We ran PBEsol on Pd2Zr (I4/mmm, no. 139) and found that its lowest Γ-point phonon frequency excluding acoustic modes (imaginary reported as negative) is 133.4 cm⁻¹, its directionally averaged linear coefficient of thermal expansion (CTE) at 300 K is 10.21 ppm/°C, its linear thermal expansion coefficient perpendicular to the c axis at 300 K is 9.524 ppm/°C, its linear thermal expansivity along c at 300 K is 11.58 ppm/°C, its macroscopic Grüneisen parameter at 300 K is 2.157 and its Cp at 300 K is 74.73 J/(mol K).
We ran PET-OMAD-S (machine-learned potential) on NbO (Pm-3m, no. 221) (at 6 GPa) and found that its lowest Γ-point phonon frequency excluding acoustic modes (imaginary reported as negative) is 148.8 cm⁻¹, its directionally averaged linear coefficient of thermal expansion (CTE) at 300 K is 5.080 ppm/°C, its macroscopic Grüneisen parameter at 300 K is 1.453, its Cp at 300 K is 40.42 J/(mol K) and its S_298.15 is 41.60 J/(mol K). In experiments on NbO (Pm-3m) at ambient pressure, the linear thermal expansion coefficient is 4.8 10⁻⁶/K (295 to 1123 K, quoted in a table), the heat capacity is 9.86 cal/(mol K) (298 K) and the standard entropy is 48.1 J/(mol K) (298 K).
We ran PBEsol on Ag2Lu (I4/mmm, no. 139) and found that its lowest Γ-point phonon frequency excluding acoustic modes (imaginary reported as negative) is 118.5 cm⁻¹, its directionally averaged linear coefficient of thermal expansion (CTE) at 300 K is 14.16 ppm/°C, its linear thermal expansion coefficient perpendicular to the c axis at 300 K is 13.92 ppm/°C, its linear thermal expansivity along c at 300 K is 14.63 ppm/°C, its macroscopic Grüneisen parameter at 300 K is 1.937 and its Cp at 300 K is 75.81 J/(mol K).
We ran PET-OMAD-S (machine-learned potential) on Al2InN3 (P3m1, no. 156) and found that its lowest Γ-point phonon frequency excluding acoustic modes (imaginary reported as negative) is 106.4 cm⁻¹, its directionally averaged linear coefficient of thermal expansion (CTE) at 300 K is 3.457 ppm/°C, its linear thermal expansion coefficient perpendicular to the c axis at 300 K is 4.534 ppm/°C, its linear thermal expansivity along c at 300 K is 1.301 ppm/°C, its macroscopic Grüneisen parameter at 300 K is 0.746 and its Cp at 300 K is 102.84 J/(mol K).
We ran PET-OMAD-S (machine-learned potential) on C14 Mg2Sr and found that its lowest Γ-point phonon frequency excluding acoustic modes (imaginary reported as negative) is 55.05 cm⁻¹, its directionally averaged linear coefficient of thermal expansion (CTE) at 300 K is 27.95 ppm/°C, its macroscopic Grüneisen parameter at 300 K is 1.558, its Cp at 300 K is 75.15 J/(mol K) and its S_298.15 is 119.70 J/(mol K).
We ran PET-OMAD-S (machine-learned potential) on BiCa2 (I4/mmm, no. 139) and found that its lowest Γ-point phonon frequency excluding acoustic modes (imaginary reported as negative) is 52.46 cm⁻¹, its directionally averaged linear coefficient of thermal expansion (CTE) at 300 K is 18.64 ppm/°C, its linear thermal expansion coefficient perpendicular to the c axis at 300 K is 22.44 ppm/°C, its linear thermal expansivity along c at 300 K is 11.05 ppm/°C, its macroscopic Grüneisen parameter at 300 K is 1.416 and its Cp at 300 K is 74.28 J/(mol K).
When InMgLi2 (Fm-3m, no. 225) is calculated with PBEsol, the lowest Γ-point phonon frequency excluding acoustic modes (imaginary reported as negative) is 147.3 cm⁻¹, the directionally averaged linear coefficient of thermal expansion (CTE) at 300 K is 31.39 ppm/°C, the macroscopic Grüneisen parameter at 300 K is 1.524, the Cp at 300 K is 93.76 J/(mol K) and the S_298.15 is 119.40 J/(mol K).
We ran PBEsol on scheelite-type CaMoO4 (I41/a) and found that its lowest Γ-point phonon frequency excluding acoustic modes (imaginary reported as negative) is 103.0 cm⁻¹, its directionally averaged linear coefficient of thermal expansion (CTE) at 300 K is 12.49 ppm/°C, its macroscopic Grüneisen parameter at 300 K is 1.246, its Cp at 300 K is 115.14 J/(mol K) and its S_298.15 is 123.12 J/(mol K). In the lab, it shows a linear thermal expansion coefficient of 15.9 10⁻⁶/K (scheelite, polycrystal, 298 to 1123 K, dilatometry), a Grüneisen parameter of 0.884 (293 K, Hill average from single-crystal elastic constants), a heat capacity of 114.3 J/(mol K) (single crystal, 298 K) and a standard entropy of 122.6 J/(mol K) (single crystal, 298 K).
When Ti4CN3 (Pm-3m, no. 221) is calculated with PET-OMAD-S (machine-learned potential), the lowest Γ-point phonon frequency excluding acoustic modes (imaginary reported as negative) is 267.0 cm⁻¹, the directionally averaged linear coefficient of thermal expansion (CTE) at 300 K is 6.287 ppm/°C, the macroscopic Grüneisen parameter at 300 K is 1.692, the Cp at 300 K is 143.04 J/(mol K) and the S_298.15 is 110.00 J/(mol K).
When roquesite (InCuS2) is calculated with PET-OMAD-S (machine-learned potential), the lowest Γ-point phonon frequency excluding acoustic modes (imaginary reported as negative) is 65.13 cm⁻¹, the directionally averaged linear coefficient of thermal expansion (CTE) at 300 K is 5.513 ppm/°C, the macroscopic Grüneisen parameter at 300 K is 0.653, the Cp at 300 K is 92.04 J/(mol K) and the S_298.15 is 136.60 J/(mol K).
When ZrTi2C3 (I4/mmm, no. 139) is calculated with PET-OMAD-S (machine-learned potential), the lowest Γ-point phonon frequency excluding acoustic modes (imaginary reported as negative) is 191.9 cm⁻¹, the directionally averaged linear coefficient of thermal expansion (CTE) at 300 K is 6.397 ppm/°C, the macroscopic Grüneisen parameter at 300 K is 1.651, the Cp at 300 K is 109.74 J/(mol K) and the S_298.15 is 90.96 J/(mol K).
We ran PBEsol on orthorhombic CaCl2 (Pnnm, no. 58) and found that its lowest Γ-point phonon frequency excluding acoustic modes (imaginary reported as negative) is 39.20 cm⁻¹, its macroscopic Grüneisen parameter at 300 K is 1.101, its Cp at 300 K is 72.66 J/(mol K) and its S_298.15 is 111.72 J/(mol K). As measured, it has a heat capacity of 72.59 J/(mol K) and a standard entropy of 108.4 J/(mol K) (298 K).
When Ni2LiSi (Fm-3m, no. 225) is calculated with PBEsol, the lowest Γ-point phonon frequency excluding acoustic modes (imaginary reported as negative) is 201.7 cm⁻¹, the directionally averaged linear coefficient of thermal expansion (CTE) at 300 K is 11.82 ppm/°C, the macroscopic Grüneisen parameter at 300 K is 1.715, the Cp at 300 K is 86.00 J/(mol K) and the S_298.15 is 89.20 J/(mol K).
We ran PBEsol on wurtzite BN and found that its lowest Γ-point phonon frequency excluding acoustic modes (imaginary reported as negative) is 468.1 cm⁻¹, its directionally averaged linear coefficient of thermal expansion (CTE) at 300 K is 1.642 ppm/°C, its linear thermal expansion coefficient perpendicular to the c axis at 300 K is 1.627 ppm/°C, its linear thermal expansivity along c at 300 K is 1.672 ppm/°C, its macroscopic Grüneisen parameter at 300 K is 0.828 and its Cp at 300 K is 16.348 J/(mol K). Experimentally, it has a linear thermal expansion coefficient of 2.7 10⁻⁶/K (wurtzite, 296 K), a linear thermal expansion coefficient of 2.3 10⁻⁶/K (wurtzite, in the basal plane, 300 K), a linear thermal expansion coefficient of 2.6 10⁻⁶/K (wurtzite, along c, 300 K) and a heat capacity of 16.51 J/(mol K) (w-BN (wurtzite), 300 K).
When Ru2YGe2 (I4/mmm, no. 139) is calculated with PBEsol, the lowest Γ-point phonon frequency excluding acoustic modes (imaginary reported as negative) is 113.1 cm⁻¹, the directionally averaged linear coefficient of thermal expansion (CTE) at 300 K is 7.820 ppm/°C, the macroscopic Grüneisen parameter at 300 K is 1.543, the Cp at 300 K is 119.20 J/(mol K) and the S_298.15 is 162.05 J/(mol K).
When TiCu2Ga (Fm-3m) is calculated with PBEsol, the lowest Γ-point phonon frequency excluding acoustic modes (imaginary reported as negative) is 151.2 cm⁻¹, the directionally averaged linear coefficient of thermal expansion (CTE) at 300 K is 12.95 ppm/°C, the macroscopic Grüneisen parameter at 300 K is 1.954, the Cp at 300 K is 97.20 J/(mol K) and the S_298.15 is 134.92 J/(mol K).
When α-WC is calculated with PET-OMAD-S (machine-learned potential), the lowest Γ-point phonon frequency excluding acoustic modes (imaginary reported as negative) is 626.9 cm⁻¹, the directionally averaged linear coefficient of thermal expansion (CTE) at 300 K is 3.686 ppm/°C, the linear thermal expansion coefficient perpendicular to the c axis at 300 K is 3.841 ppm/°C, the linear thermal expansivity along c at 300 K is 3.374 ppm/°C, the macroscopic Grüneisen parameter at 300 K is 1.435 and the Cp at 300 K is 35.24 J/(mol K). Measurements on it find a linear thermal expansion coefficient of 5.2 10⁻⁶/K (hexagonal, 293 to 2073 K), a linear thermal expansion coefficient of 5.2 10⁻⁶/K (hexagonal, in the basal plane, 273 to 2673 K), a linear thermal expansion coefficient of 4.9 10⁻⁶/K (along c) and a heat capacity of 37.2 J/(mol K).
We ran PBEsol on HgCs2O2 (I4/mmm, no. 139) and found that its lowest Γ-point phonon frequency excluding acoustic modes (imaginary reported as negative) is 47.34 cm⁻¹, its directionally averaged linear coefficient of thermal expansion (CTE) at 300 K is 30.66 ppm/°C, its linear thermal expansion coefficient perpendicular to the c axis at 300 K is 45.30 ppm/°C, its macroscopic Grüneisen parameter at 300 K is 1.543, its Cp at 300 K is 118.95 J/(mol K) and its S_298.15 is 220.55 J/(mol K).
When wurtzite ZnTe (P63mc) (at 4.5 GPa) is calculated with PBEsol, the lowest Γ-point phonon frequency excluding acoustic modes (imaginary reported as negative) is 29.51 cm⁻¹, the linear thermal expansivity along c at 300 K is 3.640 ppm/°C, the macroscopic Grüneisen parameter at 300 K is 0.495, the Cp at 300 K is 47.70 J/(mol K) and the S_298.15 is 79.82 J/(mol K). In experiments on ZnTe (F-43m) at ambient pressure, the linear thermal expansion coefficient is 8.2 10⁻⁶/K (300 K). In experiments on ZnTe (cubic, F-43m) at ambient pressure, the heat capacity is 51 J/(mol K) (300 K). In experiments on ZnTe (zincblende, F-43m) at ambient pressure, the Grüneisen parameter is 0.07 (low-temperature limit, from thermal expansion) and the standard entropy is 77.8 J/(mol K) (298 K).
When NbCu2Al (Fm-3m) is calculated with PBEsol, the lowest Γ-point phonon frequency excluding acoustic modes (imaginary reported as negative) is 144.5 cm⁻¹, the directionally averaged linear coefficient of thermal expansion (CTE) at 300 K is 10.69 ppm/°C, the macroscopic Grüneisen parameter at 300 K is 1.860, the Cp at 300 K is 96.68 J/(mol K) and the S_298.15 is 135.36 J/(mol K).
When antiperovskite Ca3NBi is calculated with PET-OMAD-S (machine-learned potential), the lowest Γ-point phonon frequency excluding acoustic modes (imaginary reported as negative) is 100.4 cm⁻¹, the directionally averaged linear coefficient of thermal expansion (CTE) at 300 K is 15.37 ppm/°C, the macroscopic Grüneisen parameter at 300 K is 1.591, the Cp at 300 K is 116.65 J/(mol K) and the S_298.15 is 161.00 J/(mol K).
When brizziite (NaSbO3) is calculated with PBEsol, the lowest Γ-point phonon frequency excluding acoustic modes (imaginary reported as negative) is 151.0 cm⁻¹, the directionally averaged linear coefficient of thermal expansion (CTE) at 300 K is 13.54 ppm/°C, the macroscopic Grüneisen parameter at 300 K is 1.143, the Cp at 300 K is 97.00 J/(mol K) and the S_298.15 is 98.00 J/(mol K).
We ran PET-OMAD-S (machine-learned potential) on ZnLiN (F-43m, no. 216) and found that its lowest Γ-point phonon frequency excluding acoustic modes (imaginary reported as negative) is 342.2 cm⁻¹, its directionally averaged linear coefficient of thermal expansion (CTE) at 300 K is 13.89 ppm/°C, its macroscopic Grüneisen parameter at 300 K is 1.539, its Cp at 300 K is 58.44 J/(mol K) and its S_298.15 is 54.03 J/(mol K).
When LiNO3 (R-3c, no. 167) is calculated with PBEsol, the lowest Γ-point phonon frequency excluding acoustic modes (imaginary reported as negative) is 132.5 cm⁻¹, the directionally averaged linear coefficient of thermal expansion (CTE) at 300 K is 38.99 ppm/°C, the linear thermal expansion coefficient perpendicular to the c axis at 300 K is 24.23 ppm/°C, the linear thermal expansivity along c at 300 K is 68.51 ppm/°C, the macroscopic Grüneisen parameter at 300 K is 1.797 and the Cp at 300 K is 84.45 J/(mol K). As measured, it has a heat capacity of 83.3 J/(mol K) (298 K).
When ZnKSb (P63/mmc, no. 194) is calculated with PET-OMAD-S (machine-learned potential), the lowest Γ-point phonon frequency excluding acoustic modes (imaginary reported as negative) is 37.70 cm⁻¹, the directionally averaged linear coefficient of thermal expansion (CTE) at 300 K is 26.21 ppm/°C, the linear thermal expansion coefficient perpendicular to the c axis at 300 K is 7.036 ppm/°C, the linear thermal expansivity along c at 300 K is 64.55 ppm/°C, the macroscopic Grüneisen parameter at 300 K is 1.369 and the Cp at 300 K is 75.06 J/(mol K).
We ran PBEsol on CuAu-ordered Ga2AsP and found that its lowest Γ-point phonon frequency excluding acoustic modes (imaginary reported as negative) is 83.98 cm⁻¹, its directionally averaged linear coefficient of thermal expansion (CTE) at 300 K is 5.519 ppm/°C, its linear thermal expansion coefficient perpendicular to the c axis at 300 K is 5.400 ppm/°C, its linear thermal expansivity along c at 300 K is 5.758 ppm/°C, its macroscopic Grüneisen parameter at 300 K is 0.722 and its Cp at 300 K is 90.64 J/(mol K). As measured, GaP0.5As0.5 (alloy, F-43m) has a linear thermal expansion coefficient of 5.91 10⁻⁶/K (lattice constant measurements).
When B20 TcSi is calculated with PET-OMAD-S (machine-learned potential), the lowest Γ-point phonon frequency excluding acoustic modes (imaginary reported as negative) is 127.1 cm⁻¹, the directionally averaged linear coefficient of thermal expansion (CTE) at 300 K is 6.966 ppm/°C, the macroscopic Grüneisen parameter at 300 K is 1.744, the Cp at 300 K is 44.10 J/(mol K) and the S_298.15 is 47.94 J/(mol K).
We ran PET-OMAD-S (machine-learned potential) on marcasite FeS2 (Pnnm, no. 58) and found that its lowest Γ-point phonon frequency excluding acoustic modes (imaginary reported as negative) is 199.0 cm⁻¹, its directionally averaged linear coefficient of thermal expansion (CTE) at 300 K is 7.505 ppm/°C, its macroscopic Grüneisen parameter at 300 K is 1.403, its Cp at 300 K is 61.83 J/(mol K) and its S_298.15 is 52.86 J/(mol K). Measurements on FeS2 (Pnnm) find a heat capacity of 62 J/(mol K) (marcasite) and a standard entropy of 53.89 J/(mol K) (marcasite, 298.15 K). Measurements on FeS2 (Pa-3) find a Grüneisen parameter of 1.47 (derived from expansion, compressibility and heat capacity). Measurements on FeS2 (pyrite, Pa-3) find a linear thermal expansion coefficient of 9.25 10⁻⁶/K.
When antiperovskite PbSr3O is calculated with PET-OMAD-S (machine-learned potential), the lowest Γ-point phonon frequency excluding acoustic modes (imaginary reported as negative) is 70.33 cm⁻¹, the directionally averaged linear coefficient of thermal expansion (CTE) at 300 K is 16.96 ppm/°C, the macroscopic Grüneisen parameter at 300 K is 1.517, the Cp at 300 K is 121.80 J/(mol K) and the S_298.15 is 207.05 J/(mol K).
We ran PBEsol on AlLiTe2 (I-42d, no. 122) and found that its lowest Γ-point phonon frequency excluding acoustic modes (imaginary reported as negative) is 45.39 cm⁻¹, its directionally averaged linear coefficient of thermal expansion (CTE) at 300 K is 8.961 ppm/°C, its macroscopic Grüneisen parameter at 300 K is 0.628, its Cp at 300 K is 91.36 J/(mol K) and its S_298.15 is 142.44 J/(mol K).
When α-Zr (at 3 GPa) is calculated with PET-OMAD-S (machine-learned potential), the lowest Γ-point phonon frequency excluding acoustic modes (imaginary reported as negative) is 60.94 cm⁻¹, the directionally averaged linear coefficient of thermal expansion (CTE) at 300 K is 5.750 ppm/°C, the macroscopic Grüneisen parameter at 300 K is 0.906, the Cp at 300 K is 24.18 J/(mol K) and the S_298.15 is 38.59 J/(mol K). As measured, Zr (P63/mmc) at ambient pressure has a Grüneisen parameter of 1.09 and a standard entropy of 9.18 cal/(mol K) (298 K). As measured, Zr (hcp, P63/mmc) at ambient pressure has a linear thermal expansion coefficient of 5.85 10⁻⁶/K (293 K). As measured, Zr (α, P63/mmc) at ambient pressure has a heat capacity of 6.06 cal/(mol K) (298 K).
When chalcopyrite AgInS2 (I-42d) is calculated with PBEsol, the lowest Γ-point phonon frequency excluding acoustic modes (imaginary reported as negative) is 31.91 cm⁻¹, the directionally averaged linear coefficient of thermal expansion (CTE) at 300 K is 2.940 ppm/°C, the macroscopic Grüneisen parameter at 300 K is 0.346, the Cp at 300 K is 92.56 J/(mol K) and the S_298.15 is 150.48 J/(mol K).